compound  space group  case  measured  theory  remark  theoretical Eg [eV]
L10 MnRh  -  -  -  GGA-PBEsol  -  0.0
FeGe₄NiY₂ (010) surface  Amm2  6.1 Å film  -  HSE  -  0.0
LuI3  R-3c  -  LuI3 (R-3): band gap = 4.2 eV  HSE  -  3.6
GaAl3N3Bi  P3m1  -  -  r²SCAN  -  0.0
SeSi₂  Cmcm  -  -  r²SCAN  -  0.0
CoLiSnTi  F4̄3m  -  -  r²SCAN  -  1.1
SrCrAmNbO6  F-43m  -  -  HSE  -  0.5
In₃Ni₃Rh₃ScY₂  Imm2  +1% biaxial strain in the (010) plane  -  HSE12s  -  0.0
Mo₁₃W₂ (110) surface  P1̄  8.4 Å film  -  HSE  -  0.0
BeAl2TeSe3  P1  -  -  r²SCAN  -  2.3
Br₂Pa₂Rb₃S₅  I4/mmm  -  -  HSE  -  0.0
In4GaAs2Sb3  I-4m2  -  -  HSE  -  0.2
In2Ga3AlAs6  C222  -1.5% biaxial strain in the (001) plane  -  r²SCAN  -  0.8
Fr2TaAt6  I4/mmm  -  -  HSE  -  1.0
C54 Al₂Ru  -  -  band gap = 0.3 eV (polycrystal, 95% dense, Arrhenius fit of resistivity above 500 K)  HSE  -  0.6
CsNa₂NpO₅  Immm  -  -  HSE  -  3.0
BaCl₂O₄Sb₂Sr  Amm2  -  -  evGW0@r2SCAN  -  4.9
Ba₂O₁₅P₅Rb  Pc  -  -  MS2  -  5.8
MoNbSe₃Te  P3m1  -2% biaxial strain in the (0001) plane  -  HSE06+D3(BJ)  -  0.0
Fe₂I₈Mg  C2/m  -  -  HSE  -  2.1
C₂InZnZr₄  P6̄m2  -  -  r2SCAN+D3(BJ)  -  0.0
C₃Mo₄  R3̄m  -  -  vdW-DF-cx  -  0.0
Ag₄Mg₂Sr (100) surface  I4/mmm  3.6 Å film  -  GGA-PBEsol  -  0.0
C₃MoW₂  Cm  -  -  HSE  -  0.0
C₄H₈Cl₃MoO₂  P1̄  -  -  HSE  -  2.9
Ga2SiTe  I-42d  +2% uniaxial strain along [001]  -  r²SCAN  -  1.0
CoN₂W  P6₃mc  -  -  MS-PBEl  not the ground state  0.0
HfSe2Cl12  Fdd2  -  -  r2SCAN+rVV10  -  3.2
Be₂HgMgTe₄  P3m1  on the lattice of CdHgBe2Te4  -  HSE  -  1.6
Ba₂Ge₃MgPd₄  P4̄m2  -  -  r²SCAN  -  0.0
B₂Cs₂O₆Pa  R3̄m  -  -  HSE  -  2.9
AsF₅  I4/m  -  -  HSE  -  6.7